Q: What does DFT-r2SCAN give for the (001) surface of La16IrSi11 [P-4] (remark: perhaps lowered by a distortion)?
A: The E_surf is 0.98 J m-2.

Q: What does DFT-r2SCAN give for Al7Ga12Zn [#148]?
A: The volume is 17.8 Å3/atom.

Task: estimate the DFT-r2SCAN result for BaYMg4 [F-43m].
Answer: C11 52.1 GPa, C12 21.8 GPa and C44 25.3 GPa

Q: What does DFT-r2SCAN give for HgSr2O2Cl2 [#12]?
A: The frequency of the lowest Γ-point optical mode (negative values denote imaginary frequencies) is 36.30 cm⁻¹, the relative permittivity ε_r (electronic contribution, averaged over directions) is 3.322 and the n_∞ (orientational average) is 1.823.

Q: What does r2SCAN + spin-orbit coupling give for holes in CaZnTi2O6 [C2/c]?
A: The maximum power factor divided by relaxation time at 300 K is 8.2 ×10¹⁰ W/(m K² s), the maximum power factor divided by relaxation time at 600 K is 14 ×10¹⁰ W/(m K² s) and the maximum power factor divided by relaxation time at 900 K is 17 ×10¹⁰ W/(m K² s).

Task: estimate the r2SCAN shifted to the HSE06 gap result for nowackiite (Zn3Cu6As4S12).
Answer: n(0) 2.95, ε_inf 8.69, refractive index at 589 nm 3.59, optical birefringence (λ → ∞) 0.048, optical anisotropy Δn (589 nm) 0.120 and absorption threshold for vertical transitions at α = 1 μm⁻¹ 1.76 eV

Task: estimate the DFT-r2SCAN result for Ga2ZnNi3 [#123].
Answer: ω_p 6.56 eV, rms electron group velocity at E_F 6.53 ×10⁵ m/s, ρ·λ 7.66 ×10⁻¹⁶ Ω m², min. plasma freq. 6.55 eV, maximum plasma energy ħω_p 6.58 eV and ρλ product along the best axis 7.46 ×10⁻¹⁶ Ω m²

Task: estimate the r2SCAN+rVV10 result for Na4I3Br [#13].
Answer: volume 31.0 Å3/atom

Q: What does r2SCAN+rVV10 with HSE06 band edges give for Te_i in Ca2SrTe3 [#71] (under the most favorable growth conditions for the defect)?
A: The defect formation energy at mid-gap is 1.98 eV.

Q: What does DFT-r2SCAN give for Cu_Ir (4-fold site) in Ir5MnMg2B2 [#127] (substituted fraction x = 1/20) (remark: not the ground state)?
A: The a is 9.400 Å, the c is 2.928 Å, the avg. dopant–NN distance (4 neighbors) is 2.260 Å and the ΔV_atom/V_atom is -0.038 %.

Q: What does DFT-PBEsol give for RhScSi [#62]?
A: The shear modulus is 79 GPa and the modulus of elasticity is 204 GPa.

Task: estimate the DFT-r2SCAN result for La2RuAgGa [P21/m].
Answer: ρ × λ (worst axis) 31.8 ×10⁻¹⁶ Ω m²

Task: estimate the r2SCAN+U result for NiSnB2O6 [#148].
Answer: principal component of the electric field gradient at the nickel site -0.49 ×10²¹ V/m², η of the EFG at Ni 0.00, magnitude of C_Q(Ni) 1.92 MHz, maximum nickel nuclear quadrupole resonance (NQR) frequency 0.958 MHz, principal component of the electric field gradient at the tin site -2.72 ×10²¹ V/m² and η of the EFG at Sn 0.00

Task: estimate the HSEsol result for CdCu2SiSe3Te(010) surface [#8] (d_slab = 12.3 Å).
Answer: surface ionisation energy 6.01 eV

Q: What does r2SCAN+U+rVV10 give for MnGa2Br8 [C2/m]?
A: The m*_h (17° off [10−1]) is 5.0 m_0 and the hole effective mass along b is 18 m_0.

Q: What does DD-RSH-CAM give for Te_i in Mg2TeSe [#156]?
A: The (3+/2+) charge transition level above the VBM is 0.02 eV, the (3+/2+) charge transition level below the CBM is 3.37 eV, the (2+/+) charge transition level above the VBM is 0.58 eV, the (2+/+) charge transition level below the CBM is 2.80 eV, the (+/0) charge transition level above the VBM is 0.86 eV and the (+/0) charge transition level below the CBM is 2.52 eV.

Q: What does r2SCAN shifted to the HSE06 gap give for SnSr6O8 [#225]?
A: The n(0) is 1.79, the ε_inf is 3.21, the refractive index at 589 nm is 1.82, the Abbe value is 34, the absorption threshold for vertical transitions at α = 1 μm⁻¹ is 4.06 eV and the computed onset–gap separation (E_onset − E_gap) is 0.10 eV.

Task: estimate the DFT-r2SCAN result for the (110) surface of Nb4W5Bi [P4/m].
Answer: workfunction 3.67 eV

Task: estimate the r2SCAN shifted to the HSE06 gap result for RhLaSe3 [#62].
Answer: n(0) 3.95, ε_inf 15.6, refractive index at 589 nm 3.61, optical birefringence (λ → ∞) 0.600, optical anisotropy Δn (589 nm) 0.390 and absorption threshold for vertical transitions at α = 1 μm⁻¹ 1.01 eV

Q: What does DFT-r2SCAN give for copper(II) metavanadate (CuV2O6) [#15]?
A: The mass-specific isochoric heat capacity at 298 K is 0.626 kJ/(kg K).

Task: estimate the r2SCAN+U result for CaNb2O6 [Pc].
Answer: formation energy -3.18 eV/atom
In experiments on CaNb2O6 (Pbcn), the formation enthalpy is -2664 kJ/mol (powder, 298.15 K).

Task: estimate the DFT-r2SCAN result for Ac2LaRb3O6 [#12].
Answer: formation energy relative to the convex hull 2 meV/atom, cohesive energy E_c 5.29 eV/atom, density 6.27 g cm⁻³ and heat of formation with spin-orbit effects included -2.772 eV/atom

Task: estimate the DFT-r2SCAN result for Zn4PdSc [#216].
Answer: volume 15.0 Å3/atom

Task: estimate the r2SCAN+rVV10 result for ZrHg2S2 [#164].
Answer: volume 25.1 Å3/atom

Task: estimate the HSE06 + spin-orbit coupling result for ZnS/GaAs0.25P0.75 on Hg0.0625Zn0.9375S(110).
Answer: barrier height for holes going from the first layer to the second layer -1.340 eV, computed band gap of the first layer 3.319 eV and computed band gap of the second layer 1.829 eV

Q: What does r2SCAN+rVV10 give for Zn3Hg4MgS8 [#81]?
A: The density is 5.87 g cm⁻³, the ΔE vs. competing phases is 35 meV/atom and the cohesive energy E_c is 2.82 eV/atom.

Q: What does DFT-r2SCAN give for Ba6Sr2RhPd [Fm-3m]?
A: The mean Bader charge on barium atoms is 0.84 e, the mean Bader charge on strontium atoms is -0.76 e, the mean Bader charge on rhodium atoms is -1.90 e and the mean Bader charge on palladium atoms is -1.61 e.

Q: What does DFT-r2SCAN give for Pt2PaLiP2 [#164]?
A: The volume is 17.0 Å3/atom.

Q: What does DD-RSH-CAM give for interstitial O in V2O5 [Pnma]?
A: The (0/2−) charge transition level above the VBM is 4.78 eV and the (0/2−) charge transition level below the CBM is 0.15 eV.

Task: estimate the DFT-r2SCAN result for GaNb4SiC2 [#187].
Answer: minimum Nb–C interatomic distance 2.19 Å, minimum Nb–Si interatomic distance 2.65 Å and minimum Nb–Ga interatomic distance 2.81 Å

Task: estimate the DFT-r2SCAN result for Pt3RhLa2As4 [#115].
Answer: volume 19.5 Å3/atom

Task: estimate the r2SCAN+rVV10 result for SnS [P-1].
Answer: mass-specific isochoric heat capacity at 298 K 0.314 kJ/(kg K)